As's electron affinity is 0.80 eV.

What is the electron affinity of U? It is 0.31 eV.

In the gas phase, Ba has an electron affinity of 0.14 eV as a free atom.

What is the electron affinity of Pt? It is 2.13 eV.